According to HSE06, In4Sn3 (R-3m) has a theoretical E$_g$ of 0.0 eV.

As measured, SrSe (Fm-3m) has a band gap of 3.81 eV (single crystal, optical spectra). According to HSE06, strontium selenide (#194) has a theoretical E$_g$ of 3.3 eV.

According to HSE06, Cd$_6$Hg$_2$S$_7$Se (#156) (under biaxial strain of +2% in the (11-20) plane, other dimensions fixed) has a theoretical E$_g$ of 1.2 eV.

According to HSE06, C$_{18}$H$_{22}$CuN$_4$O$_6$ (#2) has a theoretical E$_g$ of 4.0 eV.